{"formula": "Ni3IrO8", "sg": "#10", "xc": "r2SCAN meta-GGA", "theoretical density [g/cm3]": 7.38, "energy above the convex hull of competing phases [meV atom⁻¹]": 57, "cohesive energy [eV per atom]": 4.53, "density of states at the Fermi energy [per eV per atom]": 0.40}
{"formula": "YGa", "sg": "#63", "xc": "r2SCAN meta-GGA", "theoretical density [g/cm3]": 5.510, "⟨dNN⟩ [Å]": 2.827, "unit-cell parameter a [Å]": 4.340, "b-axis lattice constant [Å]": 10.84, "lattice constant c [Å]": 4.066, "⟨d⟩ from the Ga site to its 9 NNs [Å]": 2.985, "observed": "a = 4.302, b = 10.86, c = 4.073 Å (diffraction, on the paper's own axes)"}
{"formula": "GaRhF6", "sg": "#162", "xc": "r2SCAN meta-GGA", "theoretical density [g/cm3]": 4.23, "energy above the convex hull of competing phases [meV atom⁻¹]": 201, "cohesive energy [eV per atom]": 3.85}
{"formula": "amorphous indium tin zinc tungsten oxide (In0.4Sn0.23Zn0.23W0.14O1.71)", "xc": "r2SCAN+rVV10", "remark": "a learned potential made the glass", "mass per unit volume [g/cm3]": 6.54}
{"formula": "Hf3GeN", "sg": "Cmcm", "xc": "r2SCAN meta-GGA", "theoretical density [g/cm3]": 12.82, "energy above the convex hull of competing phases [meV atom⁻¹]": -19, "cohesive energy [eV per atom]": 6.77, "density of states at the Fermi energy [per eV per atom]": 0.40}
{"formula": "SrTa2O6", "sg": "C2/m", "xc": "r2SCAN meta-GGA", "theoretical density [g/cm3]": 6.849, "⟨dNN⟩ [Å]": 1.946, "unit-cell parameter a [Å]": 9.982, "b-axis lattice constant [Å]": 3.864, "lattice constant c [Å]": 7.558, "β angle of the conventional unit cell [°]": 114.9}
{"formula": "amorphous silicon magnesium oxide (Si0.66Mg0.34O1.66)", "xc": "r2SCAN+rVV10", "remark": "a learned potential made the glass", "mass per unit volume [g/cm3]": 2.57}
{"formula": "CaLa5Sn3", "sg": "#62", "xc": "r2SCAN meta-GGA", "theoretical density [g/cm3]": 5.78, "energy above the convex hull of competing phases [meV atom⁻¹]": 33, "cohesive energy [eV per atom]": 4.22, "density of states at the Fermi energy [per eV per atom]": 0.46}
{"formula": "Sr2Pd4GaSb3", "sg": "P-4m2", "xc": "r2SCAN meta-GGA", "theoretical density [g/cm3]": 7.66}
{"formula": "CaRuO4", "sg": "#141", "xc": "r2SCAN meta-GGA", "theoretical density [g/cm3]": 3.86, "energy above the convex hull of competing phases [meV atom⁻¹]": 57, "cohesive energy [eV per atom]": 5.05}
{"formula": "CrHfNSe2", "sg": "#12", "xc": "r2SCAN+rVV10", "theoretical density [g/cm3]": 7.70, "energy above the convex hull of competing phases [meV atom⁻¹]": 49, "cohesive energy [eV per atom]": 5.47}
{"formula": "BiZn2FeTi2(PO4)6", "sg": "#146", "xc": "r2SCAN+U", "theoretical density [g/cm3]": 3.97, "energy above the convex hull of competing phases [meV atom⁻¹]": 61}
{"formula": "NOF3", "sg": "#160", "xc": "r2SCAN+rVV10", "theoretical density [g/cm3]": 2.09, "energy above the convex hull of competing phases [meV atom⁻¹]": 14, "cohesive energy [eV per atom]": 2.65}
{"formula": "NiPd2", "sg": "#71", "xc": "r2SCAN meta-GGA", "theoretical density [g/cm3]": 10.99}
{"formula": "amorphous Si58Al24La9Ta9 oxynitride with 27% N", "xc": "a learned potential", "mass per unit volume [g/cm3]": 3.637, "number density of atoms [atoms/nm³]": 75.359, "average cation coordination number": 4.422}
{"formula": "BaTa3Zn5", "sg": "P-6m2", "xc": "r2SCAN meta-GGA", "theoretical density [g/cm3]": 9.18, "energy above the convex hull of competing phases [meV atom⁻¹]": 46, "density of states at the Fermi energy [per eV per atom]": 0.51}
{"formula": "Fe-B-Cr metallic glass (25 at.% B and 9 at.% Cr, balance Fe)", "xc": "r2SCAN meta-GGA", "remark": "a learned potential made the glass", "density (d) [g/cm3]": 7.127, "mean coordination": 12.0, "average nearest-neighbor bond length [Å]": 2.449, "ΔE_form [eV per atom]": 0.0393}
{"formula": "Ba3Bi2O8", "sg": "#15", "case": "spin-paired calculation", "xc": "r2SCAN meta-GGA", "theoretical density [g/cm3]": 6.86, "cohesive energy [eV per atom]": 4.51}
{"formula": "La4Zn2Mg", "sg": "#166", "xc": "r2SCAN meta-GGA", "theoretical density [g/cm3]": 5.696, "⟨dNN⟩ [Å]": 3.165, "unit-cell parameter a [Å]": 5.306, "lattice constant c [Å]": 25.50, "⟨d⟩ from the Mg site to its 14 NNs [Å]": 3.468}
{"formula": "Be3Zr2O7", "sg": "#113", "xc": "r2SCAN meta-GGA", "theoretical density [g/cm3]": 4.84}
{"formula": "AgTaWS4", "sg": "#63", "xc": "r2SCAN+rVV10", "theoretical density [g/cm3]": 7.47, "energy above the convex hull of competing phases [meV atom⁻¹]": 35, "cohesive energy [eV per atom]": 5.48}
{"formula": "columbite MnNb2O6", "xc": "r2SCAN meta-GGA", "theoretical density [g/cm3]": 5.32, "energy above the convex hull of competing phases [meV atom⁻¹]": -58, "cohesive energy [eV per atom]": 6.44, "observed": "density = 5.28 g/cm³ (manganocolumbite)"}
{"formula": "zincblende AlAs", "sg": "#216", "xc": "r2SCAN meta-GGA", "theoretical density [g/cm3]": 3.70, "cohesive energy [eV per atom]": 3.86, "observed": "density = 3.76 g/cm³ (zincblende, calculated from lattice parameter), cohesive energy = 3.78 eV per atom (bulk 3D crystal)"}
{"formula": "V2ReC", "sg": "#194", "xc": "r2SCAN meta-GGA", "theoretical density [g/cm3]": 10.75, "energy above the convex hull of competing phases [meV atom⁻¹]": 141, "cohesive energy [eV per atom]": 6.52, "density of states at the Fermi energy [per eV per atom]": 0.85}
{"formula": "ScB3O6", "sg": "#5", "xc": "r2SCAN meta-GGA", "theoretical density [g/cm3]": 2.51, "energy above the convex hull of competing phases [meV atom⁻¹]": 42, "cohesive energy [eV per atom]": 6.84}
{"formula": "C6N16", "sg": "#176", "xc": "r2SCAN+rVV10", "theoretical density [g/cm3]": 1.87, "energy above the convex hull of competing phases [meV atom⁻¹]": 408, "cohesive energy [eV per atom]": 5.22}
{"formula": "amorphous silicon boron aluminum oxide (Si0.68B0.2Al0.12O1.84)", "xc": "r2SCAN+rVV10", "remark": "a learned potential made the glass", "density (d) [g/cm3]": 2.172, "Young's modulus E [GPa]": 57.273, "average cation coordination number": 3.802, "average nearest-neighbor bond length [Å]": 1.595, "ΔE_form [eV per atom]": -2.894}
{"formula": "a-Sb-Se-Te (34 at.% Se and 26 at.% Te, balance Sb)", "xc": "r2SCAN+rVV10", "remark": "a learned potential made the glass", "mass per unit volume [g/cm3]": 5.49}
{"formula": "Zr4TcZn3", "sg": "Im-3m", "xc": "r2SCAN meta-GGA", "theoretical density [g/cm3]": 7.51, "energy above the convex hull of competing phases [meV atom⁻¹]": 43, "cohesive energy [eV per atom]": 4.52, "density of states at the Fermi energy [per eV per atom]": 0.65}
{"formula": "Sc7Ti22TaW3N33", "sg": "#1", "xc": "r2SCAN meta-GGA", "theoretical density [g/cm3]": 6.38, "cohesive energy [eV per atom]": 6.68, "density of states at the Fermi energy [per eV per atom]": 0.32}
{"formula": "NbV2Pt", "sg": "#40", "xc": "r2SCAN meta-GGA", "theoretical density [g/cm3]": 10.7}
{"formula": "BiCuIrO5", "sg": "#9", "xc": "r2SCAN meta-GGA", "theoretical density [g/cm3]": 8.61}